Calculations on NiAs-type IrSn (biaxial ε_∥ = +1.6%, (0001) plane) with optB88-vdW yield a mean atomic volume of 20.9 A^3/atom. In the lab, unstrained IrSn (P63/mmc) shows a volume of 19.05 Å³/atom (diffraction). With DD-r2SCANH with spin-orbit coupling, we obtain for monobasic lead sulfate in #12 a calculated electronic band gap of 5.22 eV. Calculations on face-centered cubic silver (ε_biax = -3% in the (001) plane, all other strains zero) with DFT (PBEsol) yield a bulk resistivity at room temperature of 1.3 μΩ cm. Experimentally, unstrained Ag (fcc, Fm-3m) has a resistivity of 1.6 μΩ cm (293 K). Calculations on CaIn3P3 in #156 with DD-r2SCANH with spin-orbit coupling yield a DD-r2SCANH minimum direct gap minus fundamental gap of 0.00 eV. With r2SCAN meta-GGA, we obtain for Na6Ru3O10 in #1 an E_hull (compound itself excluded from the hull) of 19 meV/atom. Calculations on cubic lithium zinc antimonide with HSE06 hybrid DFT yield a calculated electronic band gap of 1.12 eV. Calculations on LiIrSb in #216 (wavelength: 633, thickness: 10) with DFT (PBEsol) yield an a* of 2, a yellowness (b*) of 2, a C*_ab of 3, a flat-surface solar absorptance of 31 %, a visible light transmittance of a film 10 nm thick of 34 % and a bandwidth of hyperbolic dispersion of 0.00 eV. Calculations on AlB2-type TaB2 in P6/mmm (at 2 GPa) with DFT (PBEsol) yield a ΔV/V of -0.620 %. Calculations on GaSeCl in #186 with HSE06+D3 yield a calculated minimum vertical gap between the valence and conduction bands of 3.40 eV, a ρ_calc of 4.05 g/cc and an E_hull (compound itself excluded from the hull) of 8 meV/atom. Measurements on GaSeCl (phase not stated) find a density of 3.54 g/cm³. Calculations on LiScAl6 in #225 with MS2 (remark: doubtful: it includes the strain energy of another functional's geometry) yield a mixing energy relative to ScAl3 and LiAl3 in the Pm-3m structure of 2.435 meV/atom. Calculations on ScAlSi in Cmmm with r2SCAN meta-GGA yield a mean atomic volume of 16.9 A^3/atom. Calculations on hcp cadmium with DFT (PBEsol) yield an ab-plane electron-phonon resistivity at 300 K of 7.309 μΩ cm, a phonon-limited resistivity along the c axis at 300 K of 8.861 μΩ cm, an electron-phonon coupling constant λ of 0.426 and an electron mean free path at 300 K of 16.38 nm. Experiment gives Cd (P63/mmc) a resistivity of 6.8 μΩ cm (in the basal plane, 298 K), a resistivity of 7.73 μΩ cm (along c, near 273 K (temperature printed as 237 K)) and an electron–phonon coupling constant of 0.38 (by McMillan's formula, inverted McMillan formula from Tc and the Debye temperature). Calculations on Pb4O3IF in #136 with r2SCAN+rVV10 yield a mean atomic volume of 21.6 A^3/atom. Calculations on Lu2Ni2Bi in #65 with r2SCAN meta-GGA yield a mean atomic volume of 19.9 A^3/atom. Calculations on LiNiN in #26 with r2SCAN meta-GGA yield a mean atomic volume of 12.7 A^3/atom. Calculations on FeCo2Ir2 in #166 with r2SCAN meta-GGA yield a mean atomic volume of 12.6 A^3/atom. With r2SCAN meta-GGA, we obtain for boron phosphate in #20 a ρ_calc of 2.86 g/cc, an E_hull (compound itself excluded from the hull) of 16 meV/atom and a cohesive energy of 5.95 eV atom⁻¹. Experimentally, BPO4 (high-cristobalite type, I-4) has a density of 2.76 g/cm³ (flotation). Calculations on CsLu2F7 in #65 with r2SCAN, of the electrons alone, at long wavelengths yield a refractive index (RI) of 1.501 and a birefringence of 0.006. Calculations on BaIn2PbBi in #119 with r2SCAN meta-GGA yield a ΔE_f of -0.45 eV atom⁻¹. Calculations on lithium tetrahydroberyllate in #82 with r2SCAN meta-GGA yield a net magnetization of 0.00 μB/atom. Calculations on arsenic trisulfide in #185 with vdW-DF-cx yield an exfoliation energy normalised by in-plane area of 20.9 meV Å⁻². Calculations on PdGe2Se4 in P2/m with r2SCAN+rVV10 yield a mean atomic volume of 24.8 A^3/atom. Calculations on Fe2O3 in R-3 with r2SCAN meta-GGA yield a ferromagnetic stabilization energy relative to the lowest competing magnetic order of -248 meV per magnetic atom. With r2SCAN with spin-orbit coupling, we obtain for zinc germanium nitride in #21 a r2SCAN spin splitting at the valence band maximum of 0.000 meV, a Rashba parameter at the VBM (r2SCAN) of 0.03 eV Å, a CBM spin splitting (r2SCAN) of 0.000 meV, a Rashba coupling strength α_R at the bottom of the conduction band in r2SCAN of 0.01 eV Å and a valley splitting at the valence band maximum (r2SCAN) of 0.000 meV.